Pb₂SiS₄ in #11 was studied in r2SCAN meta-GGA (remark: without LO-TO splitting), where its ω_max(Γ) equals 539 cm⁻¹.

Within HSE06 + spin-orbit coupling, p-type carriers in Sr₆TeSe₅ in #12 is found to have a thermopower S with 1e+18 carriers/cm³ at 900 K of 645 μV/K, a thermopower S with 1e+19 carriers/cm³ at 900 K of 447 μV/K, a thermopower S with 1e+20 carriers/cm³ at 900 K of 254 μV/K and a thermopower S with 1e+21 carriers/cm³ at 900 K of 90 μV/K.

In the lab, Se (P3121) shows a smallest direct gap of 1.95 eV (at an unstated temperature) and a band gap of 1.74 eV. Within HSE06 hybrid DFT, trigonal Se in #152 is found to have a calculated direct gap E_g^dir of 1.73 eV and a calculated band gap in the presence of spin-orbit coupling of 1.55 eV.

Within r2SCAN+rVV10, Tl₄Se₂S in #63 is found to have a fraction of incident sunlight absorbed by an opaque specimen of 66 %, a visible light transmittance of a 10 nm film of 47 %, a spectral width of the hyperbolic regime of 0.00 eV and a mean ε2 over 800–2500 nm (interband only, no Drude term) of 9.8.

Ga₂SnO₄ in #40 was studied in r2SCAN meta-GGA, where its elastic stiffness constant C44 equals 5.3 GPa, its elastic stiffness constant C55 equals 37.6 GPa and its elastic stiffness constant C66 equals 27.6 GPa.

EuPdGe₃ in #107 was studied in r2SCAN meta-GGA, where its elastic stiffness constant C11 equals 119 GPa, its elastic stiffness constant C12 equals 67.9 GPa, its elastic stiffness constant C13 equals 68.2 GPa, its elastic stiffness constant C33 equals 126 GPa, its elastic stiffness constant C44 equals 36.3 GPa and its elastic stiffness constant C66 equals 33.8 GPa.

Dy₂S₂IBr in #25 was studied in r2SCAN+rVV10 (remark: 4f levels left out), where its layer exfoliation energy equals 12.4 meV Å⁻², its exfoliation energy equals 45 meV per atom, its vacuum potential jump across the isolated layer equals 0.01 eV, its out-of-plane distance between a layer's outermost nuclei equals 6.43 angstrom and its strain ε of the layer when freed from the bulk equals -0.3 %.

Within r2SCAN+rVV10, La₆FeBi₂ in #225 is found to have a Bi 6s orbital occupancy per atom of 1.6, an E_F-referenced center of mass of the occupied Bi 6s partial DOS of -11.07 eV, a Bi 6p orbital occupancy per atom of 3.6 and an E_F-referenced center of mass of the occupied Bi 6p partial DOS of -2.74 eV.